Computed values

formula & space group & system & theory & remark & result & experiment \\
\hline
AlInZnO$_4$ & Cmcm, No. 63 & $\mathrm{Mg_{Al}}$ & r2SCAN with HSE06 band edges & further charges may be stable & full width at half maximum of the emission band at 300 K for electron capture at charge 0 0.62 eV & - \\
Al$_2$Ni$_5$Ca$_{12}$LiO$_{24}$ & R32, No. 155 & - & r2SCAN & the magnetic order is undecided & site magnetic moment (max.) 1.76 μB; μ_0M_s 0.12 T; absolute spin polarisation at the Fermi level 100 %; energy of the lowest non-ferromagnetic order relative to the ferromagnetic state 1 meV per magnetic atom & - \\
(21$\bar{3}$1) GaNi$_2$ surface & P6$_3$/mmc, No. 194 & NSP calculation & r2SCAN & - & surface energy σ 1.98 J/m² & - \\
Ni$_4$Sc$_3$B$_4$C$_3$ & I4/mmm, No. 139 & - & r2SCAN & - & cell volume per atom 10.3 Å^3/atom & - \\
Si$_3$As$_4$ & P$\bar{4}$3m, No. 215 & - & G0W0 from r2SCAN (with r2SCAN's spin-orbit coupling added) & - & calculated E$_g$^dir (G0W0+SOC) 1.14 eV; calculated ΔE$_g$ (direct minus fundamental, SOC-corrected G0W0) 0.02 eV & - \\
SrB2Se4 & P21/c & - & r2SCAN & - & K$_0$ 41 GPa & - \\
RhPdF$_6$ & R$\bar{3}$, No. 148 & - & r2SCAN & - & K$_0$ 55 GPa & - \\
lanthanum trialuminide & P6$_3$/mmc, No. 194 & - & r2SCAN & - & density of states at the Fermi level 0.47 per eV per atom & - \\
ScCuTlF$_6$ & C2, No. 5 & - & r2SCAN & - & magnitude of m$_s$(Cu) with SOC 0.77 μB; net spin magnetisation including spin-orbit coupling 1.00 μB per formula unit & - \\
Ga$_3$CoSr$_2$ & P6$_3$/mmc, No. 194 & - & r2SCAN & - & mean Bader charge on strontium atoms 1.26 e; mean Bader charge on cobalt atoms -0.46 e; mean Bader charge on gallium atoms -0.68 e & - \\
P42/mnm MoO2(100) on Pm-3m SrMg(110) & - & - & r2SCAN+rVV10 & - & work of interfacial separation 2.16 J/m²; d$_{min}$ (film–substrate) 2.01 Å; contact potential difference Φ(film) − Φ(substrate) 3.25 eV & - \\
calcium oxalate & Pmna, No. 53 & - & r2SCAN & - & cell volume per atom 15.6 Å^3/atom & - \\
YLi$_2$RbCl$_6$ & R$\bar{3}$, No. 148 & pressure: 6 GPa & HSE06 & - & calculated minimum direct band gap 6.862 eV & - \\
GaIr$_4$MgSc$_2$ & P4/mmm, No. 123 & - & PBEsol with spin–orbit coupling & - & ħω_p 4.6 eV; root mean square electron velocity on the Fermi surface 0.62 ×10⁶ m/s; D(E$_F$) including both spins 0.31 per eV per atom; λ$_e$-ph 0.15; transport electron-phonon coupling constant 0.15; phonon energy at which the cumulative transport electron-phonon coupling reaches half its total 14 meV & - \\
SrIn6Sn2 & P4/mmm & - & r2SCAN & - & cell volume per atom 28.8 Å^3/atom & - \\
tetragonal scheelite BiVO4 & I41/a & Bi vacancy, in the growth that favours it most & r2SCAN with HSE06 band edges & further charges may be stable & formation energy (E$_F$ = E$_g$/2) 1.78 eV & - \\
GeF3 & Fm-3m & - & r2SCAN & - & cell volume per atom 16.3 Å^3/atom & - \\
BaIn$_2$P$_4$O$_{14}$ & C2/c, No. 15 & - & r2SCAN & - & Ba phonon band center 78 1/cm; In phonon band center 175 1/cm; P phonon band center 646 1/cm; O phonon band center 515 1/cm & - \\
monoclinic sodium antimony disulfide & C2/c, No. 15 & - & r2SCAN & - & calculated VBM–CBM gap 1.20 eV & optical gap 1.73 eV (at room temperature, by diffuse reflectance, on a powder) \\
Np$_8$CrS$_{17}$ & C2/m, No. 12 & - & r2SCAN & - & density of states at the Fermi level 0.11 per eV per atom & - \\
CaGeP$_2$O$_8$ & C2/c, No. 15 & - & r2SCAN & - & shortest P–O distance 1.50 Å; shortest Ge–O distance 1.82 Å; shortest Ca–O distance 2.45 Å & - \\
DySrCsBr$_6$ & P$\bar{3}$1c, No. 163 & - & r2SCAN+rVV10 & - & average electron effective mass 7.70 m0 & - \\
K3PuF6 & P21/c & - & r2SCAN & - & energy above the convex hull 37 meV atom⁻¹; energy of cohesion 4.52 eV/atom; volumetric mass density 4.06 g/cm^3; ΔH$_f$ (incl. SOC) -3.403 eV/atom & - \\
Ga$_2$TeS$_2$ & Cc, No. 9 & - & r2SCAN & - & avg. Bader vol. (Ga) 14.3 Å³; avg. Bader vol. (Te) 39.5 Å³; avg. Bader vol. (S) 28.7 Å³ & - \\
LiBrO$_4$·3H$_2$O & P6$_3$mc, No. 186 & - & r2SCAN and r2SCAN+rVV10 & - & ε(0) 5.4 & - \\
TlCu2O2 & Imma & - & r2SCAN & - & average electron effective mass 2.00 m0 & - \\
Mo$_2$W$_2$TlNa$_2$O$_{12}$ & Pmma, No. 51 & - & r2SCAN & - & formation energy from the elements -2.11 eV/atom & - \\
BeRb$_2$GeO$_4$ & Fddd, No. 70 & - & r2SCAN & - & hole effective mass along [100] 2.3 m0; m*$_h$,b 11 m0 & - \\
AlZn$_6$Ag & P4/mmm, No. 123 & - & r2SCAN & - & real dielectric function ε$_1$(633 nm) -37; optical dielectric constant (imaginary part, 633 nm) 13 & - \\
Ba2PtIn2 & C2/m & - & r2SCAN & - & stiffness matrix element C$_{11}$ 37.6 GPa; stiffness matrix element C$_{12}$ 26.8 GPa; stiffness matrix element C$_{13}$ 19.6 GPa; stiffness matrix element C$_{22}$ 44.0 GPa; stiffness matrix element C$_{23}$ 30.2 GPa; stiffness matrix element C$_{33}$ 68.4 GPa & - \\
EuPb$_2$AtF$_5$ & P4/nmm, No. 129 & - & r2SCAN & - & calculated energy gap including spin-orbit interaction 0.00 eV & - \\
SrBiS2F & P4/nmm & (112) surface, ending in S (out of SrS) over Bi, half a plane of F, S, Sr (out of SrS) and SrS & r2SCAN+rVV10 & - & isotropic surface stress f (tensile positive) 0.2 N/m & - \\